First-principles data

optB88-vdW predicts that PbSe2 in I4/mcm has a volume of 27.5 A^3/atom. PET-OMat-S (machine-learned potential) gives HfSi3C4 in Amm2 (ordered, space group Amm2) a volume of 11.9 A^3/atom. r²SCAN predicts that SnPbGe2 in Pmc21 (+0.8% biaxial strain in the (001) plane) has a volume of 30.6 A^3/atom. r²SCAN predicts that TiPd8Ge2 in C2/m has a volume of 15.1 A^3/atom. r²SCAN predicts that Na2PdTeO6 in P-31c has a volume of 12.4 A^3/atom. r2SCAN+rVV10 gives TaAlCo4 in F-43m a volume of 11.7 A^3/atom. r2SCAN+rVV10 predicts that Rb3Tl3HgCl8 in R-3m has a volume of 34.8 A^3/atom. r²SCAN gives KYTiO4 in Pbcm a volume of 13.4 A^3/atom. Measurements on NbCd3 (Pm-3m) find a volume of 18.72 Å³/atom (diffraction). PBEsol gives NbCd3 in Pm-3m a volume of 18.9 A^3/atom. PBEsol predicts that InGa2N2Sb in P1 (remark: doubtful: it relaxed to a cell whose proportions differ from the given one's by over 8%) has a volume of 17.1 A^3/atom. Measurements on CdO (Fm-3m) find a volume of 12.95 Å³/atom (diffraction). r2SCAN+rVV10 predicts that CdO in Fm-3m has a volume of 13.0 A^3/atom. AM05 gives SrAg5In in I-4m2 a volume of 20.3 A^3/atom. In the lab, MgTe (P63mc) shows a volume of 32.42 Å³/atom (diffraction). r2SCAN+rVV10 predicts that magnesium telluride in R3m has a volume of 28.8 A^3/atom. r²SCAN predicts that La2IrPd3As4 in P-4m2 has a volume of 19.5 A^3/atom. Experiment gives Al6(BO3)5F3 (P63/m) a volume of 8.94 Å³/atom (diffraction). r²SCAN gives jeremejevite Al6(BO3)5F3 a volume of 8.9 A^3/atom. r²SCAN predicts that La6Ru2Zn in C2/m has a volume of 28.1 A^3/atom. PET-OMAD-S (machine-learned potential) predicts that Pd3PtAl8 in Pm-3m has a volume of 17.0 A^3/atom. r²SCAN gives La2ScPd4Sb3 in P-4m2 a volume of 22.7 A^3/atom. In experiments on SbOCl (P21/c), the volume is 22.66 Å³/atom (diffraction). optB88-vdW predicts that SbOCl in R-3 has a volume of 24.4 A^3/atom. r²SCAN gives ScPt5Ge in P4/mmm a volume of 16.1 A^3/atom. Experiment gives unstrained WS2 (R3m) a volume of 17.74 Å³/atom (diffraction). GFN1-xTB (tight binding) predicts that WS2 in P-6m2 (+1.5% biaxial strain in the (0001) plane) (remark: doubtful: it relaxed to a cell whose proportions differ from the given one's by over 8%) has a volume of 17.9 A^3/atom. r²SCAN predicts that CoPtCu in Pmmn has a volume of 12.8 A^3/atom. PBEsol gives Sr8Ir4CoPt3 in R3m a volume of 32.0 A^3/atom. r²SCAN predicts that NaFeGaH6 in P312 has a volume of 9.0 A^3/atom.